First-principles data

1. PdNi2Cr in P4/mmm: DFT-PBEsol DOS within ~0.4 eV of E_F 1.237 states/eV per atom, degree of spin polarisation around E_F 64.39 %, maximum zone-centre vibrational frequency of the computational cell 291.4 cm-1, maximum site-projected spin moment 2.330 μ_B
2. Te(10-10)/BiOF(001) heterostructure: r2SCAN+rVV10 with HSE06 band edges valence band offset E_v(Te) − E_v(BiOF) 2.52 eV
3. film of Ca3PN(110) on SnO2(110), coincidence cell 2: r2SCAN+rVV10 work per unit area to separate the interface into two free surfaces 1.61 J/m², shortest interfacial contact distance 2.26 Å, interfacial dipole shift -3.72 eV
4. AlIn on amorphous Al2O3: DFT-r2SCAN (remark: a learned potential made the glass; this method failed a lab check: effective work function on HfO₂) gate electrode EWF 3.89 eV
5. PdPt4CrP in P4/mmm: DFT-PBEsol DOS within ~0.4 eV of E_F 0.707 states/eV per atom, degree of spin polarisation around E_F 74.05 %, maximum site-projected spin moment 3.031 μ_B
6. Ga2In2Sb3As in P3m1: DFT-r2SCAN lowest optical phonon frequency at Γ (imaginary shown as negative) 31.65 cm-1
7. RhCu7 in P4/mmm: GFN1-xTB (tight binding) bulk modulus 85 GPa
8. Rh4SnSb in Cmcm, 121Sb Mössbauer spectrum: DFT-r2SCAN Sb Mössbauer isomer shift with respect to InSb 2.15 mm/s, Sb Mössbauer quadrupole coupling constant e²qQ -9.38 mm/s, principal EFG component V_zz at the Sb site 21.4 ×10²¹ V/m², antimony electric field gradient (EFG) asymmetry parameter 0.40
9. BiLaCaSrO6 in Pc: DFT-r2SCAN high-frequency relative permittivity 4.16, ε_ionic 15.0, refraction index 2.04, birefringence 0.036, normal-incidence reflectance below the band gap 0.117, electronic part of the polarisability (α_el) 18.3 Å³ per formula unit
10. BaAg2In in R-3m: DFT-r2SCAN plasma frequency 4.77 eV, Fermi-surface rms average of v_F 7.23 ×10⁵ m/s, ρ_0 × λ 18.3 ×10⁻¹⁶ Ω m², lowest Drude plasma frequency 2.21 eV, largest principal plasma frequency 5.63 eV, best-axis ρλ 13.8 ×10⁻¹⁶ Ω m²
11. Na4PbO4 in P-1, N on O's site, site 2i at 0.34 0.35 0.97: DFT-HSE06 trap level E_t − E_v (2+/+) 1.14 eV, trap depth E_c − E_t (2+/+) 1.68 eV, trap level E_t − E_v (+/0) 1.70 eV, donor ionization energy (+/0) 1.12 eV
12. ZrBaN2 in P4/nmm, holes in the valence band: r2SCAN + spin-orbit coupling peak τ-scaled power factor σS²/τ at 300 K 23 ×10¹⁰ W/(m K² s), peak τ-scaled power factor σS²/τ at 600 K 62 ×10¹⁰ W/(m K² s), peak τ-scaled power factor σS²/τ at 900 K 96 ×10¹⁰ W/(m K² s)
13. LiVO2 in I41/amd, neutral O vacancy, 32-atom cell: DFT-HSE06 DOS within ~0.4 eV of E_F 0.022 states/eV per atom, total spin magnetic moment of the cell 0.001 μ_B, maximum site-projected spin moment 1.615 μ_B
14. Li6NBrCl2 in C2/m: DFT-r2SCAN hole effective mass at 3 degrees from the crystallographic a direction 2.4 m_e, m_h* (3° from c*) 20 m_e, b-axis hole mass m_h,b 38 m_e
15. Cu3LuBa2O6 in P4/mmm: DFT-r2SCAN formation energy relative to the convex hull 1 meV/atom, E_coh per atom 5.21 eV per atom, ρ 7.02 g/cm^3
16. orthorhombic IrSi: DFT-PBE atomic volume 14.4 Å³ per atom [experiment: volume 13.99 Å³/atom (diffraction)]
17. Al3Ho2Si2 in C2/m: DFT-r2SCAN Ho 5d contribution to N(E_F) in states per eV per Ho atom 0.43, Al 3p contribution to N(E_F) in states per eV per Al atom 0.16, Si 3p contribution to N(E_F) in states per eV per Si atom 0.15
18. AuCsO2 in Cmcm: DFT-HSE06 theoretical smallest valence-to-conduction band separation at the same k-point 3.65 eV, theoretical electronic band gap E_g with SOC included 3.36 eV, theoretical minimum direct band gap with spin-orbit coupling 3.69 eV
19. NbHPo2 in R3m: r2SCAN+rVV10 formation energy relative to the convex hull 0.0 meV/atom, E_coh per atom 3.84 eV per atom, ρ 9.65 g/cm^3, DFT+SOC formation energy -0.263 eV per atom
20. cubic Ti3Zn2O8, CB electrons: r2SCAN + spin-orbit coupling thermoelectric power at 300 K and a carrier density of 1e+18 cm⁻³ -482 μV/K, thermoelectric power at 300 K and a carrier density of 1e+19 cm⁻³ -287 μV/K, thermoelectric power at 300 K and a carrier density of 1e+20 cm⁻³ -118 μV/K
21. BeMgTe2 in I-42d, holes in the valence band: HSE06 + spin-orbit coupling peak τ-scaled power factor σS²/τ at 300 K 6.6 ×10¹⁰ W/(m K² s), peak τ-scaled power factor σS²/τ at 600 K 19 ×10¹⁰ W/(m K² s), peak τ-scaled power factor σS²/τ at 900 K 35 ×10¹⁰ W/(m K² s)
22. V2WIr3 in P4/mmm: DFT-r2SCAN reflectivity at 450 nm 62 %, reflectivity at 550 nm 60 %, reflectivity at 633 nm 55 %, reflectivity at 650 nm 55 %
23. NiV8 in I4/mmm: DFT-r2SCAN enthalpy of formation -0.07 eV per atom
24. AlZn3La12 in P4/mmm: DFT-r2SCAN enthalpy of formation -0.12 eV per atom